When MgZn2O3 (alloy, P63mc) is measured, the band gap is 3.99 eV (film, optical transmission). According to PBEsol, MgZn2O3 (space group P3m1) (under uniaxial strain of +1% in the [0001] direction) has a calculated direct gap Eg,dir of 1.200 eV.

At the PBEsol level, Al4Sb3As (space group R3m) shows a ρ_calc of 4.108 g/cm^3, an average nearest-neighbor distance ⟨dNN⟩ of 2.589 Å, an a-axis lattice constant of 4.278 Å, a unit-cell parameter c of 41.93 Å and an average distance from the Sb site to its 4 nearest neighbors of 2.648 Å.

At the r²SCAN level, Si3O4F4 (space group I-42d) shows a ρ_calc of 2.06 g/cm^3, an energy above the convex hull of competing phases of 15 meV/atom and an E_coh per atom of 5.80 eV atom⁻¹.

According to PBEsol+DMFT at 600 K with a fixed double counting, paramagnetic, NaCu3Co4O12 (space group Im-3) (double counting: fixed, kelvin: 600) has a DMFT spectral gap in the paramagnetic state of 0.0 eV, a DMFT mass enhancement of 1.7, a coefficient of the T-linear electronic heat capacity per formula unit in DMFT of 99.8 mJ/(mol K²), a largest persistent on-site moment along one axis in the paramagnetic DMFT solution of 0.5 μB and a largest instantaneous local magnetic moment along one axis from DMFT of 1.41 μB.

According to PW91, NbTiN2 (space group P4/nmm) has an average DOS within approximately ±0.2 eV of the Fermi level of 0.444 states/eV per atom.

At the r²SCAN level, potassium tetrabromopalladate(II) (K2PdBr4) (space group P4/mmm) (under uniaxial strain of +2% in the [001] direction) (remark: doubtful) shows a harmonic mean of the directional hole effective masses of 3.700 mₑ.

As measured, LaOCl (P4/nmm) has a density of 5.41 g/cm³ (PbFCl type, X-ray density from lattice constants, X-ray diffraction). According to r²SCAN, matlockite-type lanthanum oxychloride has a ρ_calc of 5.36 g/cm^3, an energy above the convex hull of competing phases of -223 meV/atom and an E_coh per atom of 6.20 eV atom⁻¹.

At the r²SCAN level, CsK2P (space group P-3m1) shows a formation energy from the elements of -0.3 eV atom⁻¹.